Compound & Symmetry & System & Method & Remark & Result & expt. \\
\hline
MgZn3Se4 & Pm & - & vdW-DF2 & - & electron band mass 0.09 m_0 & - \\
rhombohedral bismuth telluride & R$\bar{3}$m & - & hybrid DFT (HSE06) & - & calculated direct band gap 0.86 eV; calculated band gap with SOC 0.08 eV & smallest direct gap 0.18 eV, band gap 0.13 eV (rhombohedral tetradymite, earlier experiments) \\
AlB2-type BaGa$_2$ & P6/mmm & - & WC & - & average DOS within approximately ±0.4 eV of the Fermi level 0.626 states/eV per atom & - \\
Ca$_3$Ge$_2$Si$_2$ & C2/m & - & DFT (r2SCAN) & - & average interband dielectric loss factor ε″ over the 800–2500 nm band 18 & - \\
KCdScCl$_6$ & P$\bar{3}$1c & - & hybrid DFT (HSE06) & - & calculated direct band gap 5.28 eV; calculated band gap with SOC 5.25 eV & - \\
Hf$_2$TiPd$_4$P$_4$ & Pm & -2.25% axial strain in the [001] direction & DFT (r2SCAN) & - & volume 16 Å^3/atom & - \\
PSI & P2$_1$2$_1$2$_1$ & - & r2SCAN+rVV10 & - & formation enthalpy -0.1 eV per atom & - \\
Zn$_4$Ga$_5$Al$_2$ & C2/m & - & DFT-PBEsol & - & formation enthalpy 0.1 eV per atom & - \\
CsAlP2Se3S4 & C2 & - & r2SCAN+rVV10 & - & principal component of the electric field gradient at the cesium site 7.08 ×10²¹ V/m²; EFG asymmetry (Cs) 0.41; Cs quadrupolar coupling constant C$_Q$ (absolute value) 0.587 MHz; highest Cs NQR frequency 0.124 MHz; principal component of the electric field gradient at the aluminum site -0.73 ×10²¹ V/m²; EFG asymmetry (Al) 0.37 & - \\
Rb$_2$LiBiCl$_6$ & Fm$\bar{3}$m & - & MACE-MPA-0 (machine-learned potential) & - & volume 30 Å^3/atom & - \\
Ca$_3$CoC$_4$ & C2/m & - & SevenNet-0 (machine-learned potential) & doubtful: it relaxed to a cell whose proportions differ from the given one's by over 8% & B$_0$ 63 GPa & - \\
WK$_2$Br$_2$Cl$_4$ & I4/m & - & r2SCAN+U+rVV10 & - & in-plane electron effective mass m*$_{ab}$ 1.5 m_0 & - \\
ScPd$_5$Au$_6$ & Immm & - & DFT (r2SCAN) & - & Sc 3d PDOS at E$_F$ (states/eV/Sc atom) 0.53; Pd 4d PDOS at E$_F$ (states/eV/Pd atom) 0.35; Au 5d PDOS at E$_F$ (states/eV/Au atom) 0.11 & - \\
α-gallium nitride & - & Ge-C pair ($\mathrm{Ge_{Ga}}$–$\mathrm{C_{N}}$) & DFT (r2SCAN) & - & E(+/0) - E$_{VBM}$ -0.13 eV & - \\
P$\bar{3}$m1 SiTe$_2$(0001)/P$\bar{6}$m2 GaSe(0001) & - & - & r2SCAN+rVV10 & - & shortest interatomic distance across the interface 4.03 Å; interface dipole potential step ΔV -0.0289 eV & - \\
LaCoRuGe2 & I-4m2 & - & DFT (r2SCAN) & - & Im ε$_{inter}$ at ħω = 0.5 eV 23; Im ε$_{inter}$ at ħω = 0.75 eV 28; Im ε$_{inter}$ at ħω = 1 eV 22; Im ε$_{inter}$ at ħω = 1.25 eV 18; Im ε$_{inter}$ at ħω = 1.5 eV 17; Im ε$_{inter}$ at ħω = 2 eV 15 & - \\